When HgSe (zincblende, F-43m, Z = 4) is measured, the conventional cell volume is 225 Å³, or 28.12 Å³ per atom.
Researchers measured Rb3NbO8 (I-42m, 24 atoms per cell, single crystal, single-crystal X-ray diffraction) and found that its conventional cell volume is 402 Å³, or 16.75 Å³ per atom.
Researchers measured EuPd3 (Cu3Au type, Pm-3m, 4 atoms per cell) and found that its conventional cell volume is 68.92 Å³, or 17.23 Å³ per atom.
Researchers measured ZrP2O7 (cubic, Pa-3, 40 atoms per cell) and found that its conventional cell volume is 552.6 Å³, or 13.81 Å³ per atom.
When La (Fm-3m, 4 atoms per cell, diffraction) is measured, the conventional cell volume is 148.1 Å³, or 37.03 Å³ per atom.
Researchers measured CrSi2 (C40, P6422, Z = 3, single crystal, single-crystal X-ray diffraction) and found that its conventional cell volume is 108.1 Å³, or 12.02 Å³ per atom.
When SiO2 (α-quartz, P3221, 9 atoms per cell) is measured, the conventional cell volume is 113 Å³, or 12.56 Å³ per atom.
Researchers measured SiO2 (P41212, 12 atoms per cell, 338 K, diffraction) and found that its conventional cell volume is 172.8 Å³, or 14.40 Å³ per atom.